DFT results

[DFT (r2SCAN)] Fr3Al2H9 (P63/mmc): minimum Al–H interatomic distance = 1.69 Å, minimum Fr–H interatomic distance = 3.08 Å
[DFT (r2SCAN)] BaInF5 (C2/c): abs(CQ) for In = 216 MHz, highest ν_NQR(In) = 33.8 MHz
[MS0] ordered Sc0.5Ga0.25Al0.25N (C2/m): volume per atom = 10.2 A^3/atom
[hybrid DFT (HSE06)] ScSiTe3 (P-31m), scandium monovacancy (V_Sc) (remark: further charges may be stable): (0/+) thermodynamic transition level above the valence band edge = 0.57 eV, (0/+) thermodynamic transition level below the conduction band edge = 0.67 eV, (−/0) thermodynamic transition level above the valence band edge = 0.68 eV, (−/0) thermodynamic transition level below the conduction band edge = 0.56 eV, (2−/−) thermodynamic transition level above the valence band edge = 1.01 eV, (2−/−) thermodynamic transition level below the conduction band edge = 0.23 eV
[hybrid DFT (HSE06)] NaCeO2 (I41/amd): largest absolute integrated magnetization in any Ce atomic sphere = 0.94 μB [measured: ordered moment = 0.57 μB (for Ce, 1.5 K, neutron powder diffraction)]
[GW (G0W0@PBE)] cubic BaF2, -3% biaxial strain in the (001) plane: calculated lowest direct bandgap = 9.855 eV [measured: unstrained BaF2 (fluorite, Fm-3m): smallest direct gap = 11.0 eV (single crystal, Γ15-Γ1 interband transition, above exciton peak, reflection spectra)]
[DFT (r2SCAN)] Ba4Cu3Ga (Pmm2): real part of the dielectric constant at a wavelength of 633 nm = -4.5, ε″(633 nm) = 15
[DFT (r2SCAN)] In6S7 (P21/m): volume per atom = 23.4 A^3/atom [measured: volume = 22.86 Å³/atom (diffraction)]